Simulation summary

ordered InSb0.5As0.5 (I-42d, tetragonal) / GW (G₀W₀@HSE06) / calculated energy gap: 0.33 eV; vs experimental value: InSb0.5As0.5 (alloy, zinc blende, F-43m): band gap = 0.11 eV (film, 5 K, magneto-infrared transmission)
BaSr2Ga2Ge2 (Immm, orthorhombic) / r2SCAN / ρa(300 K): 50 μΩ·cm / b-axis resistivity at 300 K: 88 μΩ·cm / c-axis resistivity at 300 K: 700 μΩ·cm
Lu(OH)2Cl (P2_1/m, monoclinic) / HSE06 / calculated energy gap: 6.38 eV
BiMgO(AsO4) (P-1, triclinic), p-type carriers / r²SCAN + spin-orbit coupling / Seebeck coefficient α for a doping density of 1e+18/cm³ at 900 K: 760 μV K⁻¹ / Seebeck coefficient α for a doping density of 1e+19/cm³ at 900 K: 561 μV K⁻¹ / Seebeck coefficient α for a doping density of 1e+20/cm³ at 900 K: 363 μV K⁻¹ / Seebeck coefficient α for a doping density of 1e+21/cm³ at 900 K: 166 μV K⁻¹
Ba4TiSb4 (P4_2/nmc, tetragonal), Cr_Ti / HSE06 / (0/-) charge transition level above the VBM: 0.51 eV / (0/-) charge transition level below the CBM: 0.58 eV / (-/2-) charge transition level above the VBM: 0.70 eV / (-/2-) charge transition level below the CBM: 0.39 eV
LiMg2TcN4 (Pmn21) / HSE06 / calculated smallest direct band-gap energy Eg,dir: 3.26 eV / calculated E_gap with SO coupling: 3.17 eV
Bi2Se3 (bismuth selenide) (P2_1/m, monoclinic) / r²SCAN+rVV10 / elastic stiffness C11: 41.2 GPa / elastic stiffness C12: 19.3 GPa / elastic stiffness C13: 21.3 GPa / elastic stiffness C22: 74.1 GPa / elastic stiffness C23: 22.3 GPa / elastic stiffness C33: 51.4 GPa
Co2FeGe (P4/mmm) / r2SCAN / mean Bader basin volume V_Bader of Co: 11.5 Å^3 / mean Bader basin volume V_Bader of Fe: 10.7 Å^3 / mean Bader basin volume V_Bader of Ge: 13.4 Å^3
α-lithium boron nitride / diffusion Monte Carlo on cohesion (with LDA's fixed nodes, against r²SCAN) / DMC correction to the cohesive energy: 0.03 eV atom⁻¹
CrP5O15 (P2_1/m, monoclinic) / r²SCAN+U+rVV10 / energy above the ground-state hull: 117 meV atom⁻¹ / ρ: 2.61 g/cm³
Rb2Cu(H2P2O7)2·2H2O (P-1, triclinic), (100) surface plane, H (out of HO) termination above O (out of HO) and Rb / r2SCAN / calculated energy gap at the surface: 1.47 eV
KScPuBr6 (P-31c, trigonal) / r²SCAN+U / Bader partial charge averaged over K sites: 0.87 e / Bader partial charge averaged over Sc sites: 1.86 e / Bader partial charge averaged over Pu sites: 1.64 e / Bader partial charge averaged over Br sites: -0.73 e
Fm-3m MgO(100) on I-42m Cu2ZnGeS4(110) / r²SCAN+rVV10 with HSE06 band edges / valence-band offset (film minus the substrate): -1.54 eV / conduction-band offset (film minus the substrate): 3.49 eV
KAlSiO4 (I-4), +1.2% biaxial strain in the (110) plane / HSE06 / calculated energy gap: 6.36 eV
RbCoMoCl6 (C2, monoclinic) / r²SCAN+U+rVV10 / minimum cobalt–chlorine bond distance d_min: 2.45 Å / minimum molybdenum–chlorine bond distance d_min: 2.47 Å / minimum rubidium–chlorine bond distance d_min: 3.23 Å
Y2Co3 (Cmce) / r2SCAN (remark: metallic, and in good metals electrons carry most of the heat) / K/μ: 2.58 / vl: 4.58 km s⁻¹ / sound velocity vT (shear mode): 2.32 km s⁻¹ / mean sound velocity vm: 2.60 km s⁻¹ / Debye temperature TD: 295 K / minimum phonon thermal conductivity: 0.74 W/(m K)